formula, space group, system, theory, remark, result, measured
BaMn2P2, I4/mmm, -, r²SCAN, -, mean spins with what they induce (Mn) 4.3 μB, -
MgZn3Se4 (magnesium zinc selenide), "P-43m, #215", for T = 300 K, r²SCAN, -, lattice thermal conductivity 13 W/(m K); isotopically pure lattice thermal conductivity 14 W/(m K); lattice thermal conductivity in 100 nm grains 6.4 W/(m K); lattice thermal diffusivity 7.9 mm²/s; isochoric heat capacity 1.65 MJ/(m³ K); heat capacity weighted anharmonic linewidth percent of frequency 0.78, -
BaAl2Te4 (barium aluminum telluride), "I422, #97", -, r2SCAN+rVV10, -, quadrupole coupling size (Al) 1.24 MHz; highest NQR line (Al) 0.360 MHz; field gradient Vzz (Te) -25.2 ×10²¹ V/m²; field gradient's asymmetry (Te) 0.40, -
Cr-Pd-Au compound Cr2Pd6Au, "Fmmm, #69", -, r²SCAN, -, plasma frequency 3.08 eV; rms Fermi velocity 2.40 ×10⁵ m/s; resistivity times mean free path 15.2 ×10⁻¹⁶ Ω m²; lowest plasma frequency 2.64 eV; highest plasma frequency 3.51 eV; resistivity times mean free path along best axis 12.4 ×10⁻¹⁶ Ω m², -
potassium trifluoroargentate(II), "Pnma, #62", -, r²SCAN, -, field gradient Vzz (K) 1.15 ×10²¹ V/m²; field gradient's asymmetry (K) 0.42; quadrupole coupling size (K) 1.68 MHz; highest NQR line (K) 0.863 MHz; field gradient Vzz (Ag) -12.6 ×10²¹ V/m²; field gradient's asymmetry (Ag) 0.04, -
Cs3Sc3PaSe8 (cesium scandium protactinium selenide), "R-3m, #166", -, r2SCAN+rVV10, -, electron mass (in the ab plane) 0.71 m_e; electron mass (along c) 0.72 m_e, -
barium magnesium pyrophosphate, "P21/c, #14", -, r²SCAN, -, volume 13.6 Å³/atom, volume 13.47 Å³/atom (diffraction)
Na3NbSe4 (sodium niobium selenide), "I-43m, #217", -, TPSSh, -, computed smallest direct gap 1.911 eV, -
ScPtCu, Cmcm, -, r²SCAN, -, interband ε2 (0.5 eV) 24; interband ε2 (0.75 eV) 15; interband ε2 (1 eV) 16; interband ε2 (1.25 eV) 20; interband ε2 (1.5 eV) 19; interband ε2 (2 eV) 16, -
K3UPu2S6 (potassium uranium plutonium sulfide), "C2/m, #12", -, r2SCAN+rVV10, -, mean Bader charge (K) 0.80 e; mean Bader charge (U) 1.99 e; mean Bader charge (Pu) 1.77 e; mean Bader charge (S) -1.32 e, -
Na2TlBO3, Pmmn, -, r²SCAN, -, nearest neighbours (B–O) 1.38 Å; nearest neighbours (Na–O) 2.31 Å; nearest neighbours (Tl–O) 2.69 Å, -
AuZn5, Cm, -, r²SCAN, -, mean Bader charge (Au) -0.72 e; mean Bader charge (Zn) 0.14 e, -
Cs8AsPI2, "C2/m, #12", -, HSE, -, computed band gap 0.40 eV, -
C6H8Cl8N4Pt, "Pnnm, #58", -, HSE, -, computed band gap 3.35 eV, -
Ba-Bi compound Ba5Bi3, "P63/mcm, #193", for T = 300 K, r2SCAN+rVV10, -, lattice thermal conductivity 0.54 W/(m K); isotopically pure lattice thermal conductivity 0.54 W/(m K); lattice thermal conductivity in 100 nm grains 0.50 W/(m K); lattice thermal diffusivity 0.58 mm²/s; isochoric heat capacity 0.93 MJ/(m³ K); heat capacity weighted anharmonic linewidth percent of frequency 3.8, -
CuAlOSe, "P4/nmm, #129", electrons, HSE06+SOC, -, Seebeck coefficient at 600 K (doping 1e+18 per cm³) 65 μV/K; Seebeck coefficient at 600 K (doping 1e+19 per cm³) 64 μV/K; Seebeck coefficient at 600 K (doping 1e+20 per cm³) 53 μV/K; Seebeck coefficient at 600 K (doping 1e+21 per cm³) -46 μV/K, -
Mg2Cd4Se3STe2, "P1, #1", -, GGA-PBEsol, -, computed band gap 0.96 eV, -
P-6m2 InSe (0001)/Fm-3m PbS (111), -, -, r2SCAN+rVV10, -, work of separation 0.272 J/m²; shortest distance across 3.51 Å; interface dipole 0.658 eV, -
Zr-Zn-Ga compound Zr6ZnGa, "P4/mmm, #123", -, r²SCAN, -, plasma frequency 3.77 eV; rms Fermi velocity 3.49 ×10⁵ m/s; resistivity times mean free path 12.9 ×10⁻¹⁶ Ω m²; lowest plasma frequency 3.75 eV; highest plasma frequency 3.82 eV; resistivity times mean free path along best axis 12.8 ×10⁻¹⁶ Ω m², -
LaCuSbO, P4/nmm, -, r²SCAN, -, field gradient Vzz (La) 7.77 ×10²¹ V/m²; field gradient's asymmetry (La) 0.00; quadrupole coupling size (La) 38.7 MHz; highest NQR line (La) 8.29 MHz; field gradient Vzz (Cu) 0.87 ×10²¹ V/m²; field gradient's asymmetry (Cu) 0.00, -
L12 FePt3, Pm-3m, "(111) surface, ending in FePt3 over FePt3", r²SCAN, -, surface energy 1.88 J/m2, -
Y-Rh-Bi compound Y6Rh2Bi, "Immm, #71", -, r²SCAN, -, states at the Fermi level 0.72 per eV per atom, -
ZnSn3Nb2O9 (zinc tin niobium oxide), "Cm, #8", -, r²SCAN, -, volume 14.4 Å³/atom, -
BaCa2WN4 (barium calcium tungsten nitride), "Pmn21, #31", -, r²SCAN, signs depend on the cell's orientation, ions' part of the Pockels coefficient (r33) 2.53 pm/V; ions' part of the Pockels coefficient (r51) -0.58 pm/V; ions' part of the Pockels coefficient (r42) -0.72 pm/V; ions' part of the Pockels coefficient (r13) -0.57 pm/V; ions' part of the Pockels coefficient (r23) -0.50 pm/V, -